DFT results

- C7H4Br2O [P21/m], +3% biaxial strain in the (010) plane, other dimensions held: LDA harmonic mean of the directional hole effective masses 1.671 m_e
- Sr2YO3F [P4/nmm]: PBEsol harmonic mean of the directional hole effective masses 1.067 m_e
- Ta3NbN4O4 [C2]: PBEsol harmonic mean of the directional hole effective masses 0.509 m_e, arithmetic mean of the Voigt and Reuss shear moduli 69.22 GPa, VRH Young's modulus 187.1 GPa, largest normal-mode wavenumber at the simulation cell's Brillouin-zone center 914.9 1/cm, energy of mixing ΔE_mix (reference states: TaNO and NbNO, both in space group I41md) 0.190 meV per atom, Poisson's ratio ν_H in the Hill approximation 0.352
- Sr4SbBiO [I4mm]: r2SCAN+D3(BJ) harmonic mean of the directional hole effective masses 0.292 m_e
- GaAlAsSb [P3m1]: TASK harmonic mean of the directional hole effective masses 0.191 m_e
- CdSn3O4 [I4mm]: r2SCAN+D3(BJ) harmonic mean of the directional hole effective masses 0.661 m_e
- SnC2N2O2 [P-1]: LDA harmonic mean of the directional hole effective masses 1.149 m_e
- InGa5P2As4 [Pm]: PBEsol harmonic mean of the directional hole effective masses 0.095 m_e, arithmetic mean of the Voigt and Reuss shear moduli 42.16 GPa, VRH Young's modulus 105.6 GPa, largest normal-mode wavenumber at the simulation cell's Brillouin-zone center 350.5 1/cm, energy of mixing ΔE_mix (reference states: In3PAs2 and Ga3PAs2, both in space group Pm) 13.13 meV per atom, Poisson's ratio ν_H in the Hill approximation 0.253
- YScIn2N4 [P4mm]: PBEsol (remark: doubtful) harmonic mean of the directional hole effective masses 0.769 m_e
- Hf2ZrN4 [C2/m]: LDA (remark: doubtful) harmonic mean of the directional hole effective masses 0.670 m_e
- C5H4N2O3Se2 [P-1]: rVV10 (remark: doubtful) harmonic mean of the directional hole effective masses 2.368 m_e
- RbAlSi [P-6m2]: WC harmonic mean of the directional hole effective masses 0.256 m_e, arithmetic mean of the Voigt and Reuss shear moduli 22.46 GPa, VRH Young's modulus 54.99 GPa, C11 102.7 GPa, C12 32.93 GPa
- KMg2F5 [Immm], on the lattice of KCd2F5: r2SCAN (remark: doubtful) harmonic mean of the directional hole effective masses 3.324 m_e
- Pb3Ge2Se2Te3 [R3m]: PBEsol (remark: doubtful) harmonic mean of the directional hole effective masses 0.095 m_e
- ZrSn3S8 [R-3m]: r2SCAN harmonic mean of the directional hole effective masses 0.923 m_e
- GaSiO3 [P-31m]: PBEsol+D3(BJ) harmonic mean of the directional hole effective masses 1.064 m_e
- Cd2PbS2Te [Imm2]: mBEEF harmonic mean of the directional hole effective masses 0.913 m_e
- PbMoSe4 [I41/a]: r2SCAN harmonic mean of the directional hole effective masses 0.619 m_e
- Na4CaSb2 [R-3m]: r2SCAN harmonic mean of the directional hole effective masses 0.519 m_e
- α-AgSbS2 [C2/c], +1.2% biaxial strain in the (100) plane: r2SCAN harmonic mean of the directional hole effective masses 1.079 m_e, strain energy E_s 0.679 meV per atom, direction-averaged in-plane stress σ_ip (positive for tension) 0.401 GPa
- Mg3Ga2O6 [R3m]: r2SCAN harmonic mean of the directional hole effective masses 2.626 m_e
- HfSi2S6 [P-31m]: r2SCAN+rVV10 harmonic mean of the directional hole effective masses 0.762 m_e, energy of mixing ΔE_mix (reference states: SiS2 and HfS2, both in space group P-3m1) 94.77 meV per atom
- tetragonal CsPbBr3, +1.2% biaxial strain in the (001) plane: BEEF-vdW harmonic mean of the directional hole effective masses 0.245 m_e [experiment: unstrained CsPbBr3 (Pnma): hole mass = 0.24 m_e (single crystal, angle-resolved photoelectron spectroscopy)]
- Nb3VO10 [Pm]: r2SCAN+D3(BJ) harmonic mean of the directional hole effective masses 2.120 m_e, largest normal-mode wavenumber at the simulation cell's Brillouin-zone center 990.9 1/cm
- NaCdF3 [Pm-3m]: HSE06 (remark: doubtful) harmonic mean of the directional hole effective masses 0.975 m_e
- AgInAt4 [I-4]: PBEsol harmonic mean of the directional hole effective masses 0.382 m_e, arithmetic mean of the Voigt and Reuss shear moduli 4.87 GPa, VRH Young's modulus 12.36 GPa, C11 12.12 GPa, C12 5.31 GPa
- KPbSb [P63mc]: PBEsol (remark: doubtful: the gap is so narrow that the bands may be inverted) harmonic mean of the directional hole effective masses 0.295 m_e
- Rb2CaMgSb2 [P-4m2]: LDA (remark: doubtful) harmonic mean of the directional hole effective masses 0.800 m_e
- C6H4ClNO [P21], at 1.5 GPa: r2SCAN+D3(BJ) (remark: doubtful) harmonic mean of the directional hole effective masses 4.816 m_e
- Cs2SrZn2Se2S2 [C2/m]: optB88-vdW harmonic mean of the directional hole effective masses 0.687 m_e, energy of mixing ΔE_mix (reference states: Cs2SrZn2Se4 and Cs2SrZn2S4, both in space group C2/m) -8.536 meV per atom
- LiGeBiTe3 [P3m1]: LDA harmonic mean of the directional hole effective masses 0.332 m_e
- PbCu2SiSe2Te2 [C2]: r2SCAN harmonic mean of the directional hole effective masses 0.832 m_e